Computed values

Task: estimate the HSE06 result for Li2MgGeO4 (Imma).
Answer: calculated E_g^dir 5.37 eV
Experimentally, Li2MgGeO4 (orthorhombic Pmn2_1, Pmn21) has a band gap of 5.47 eV (powder, 300 K, diffuse reflectance spectroscopy).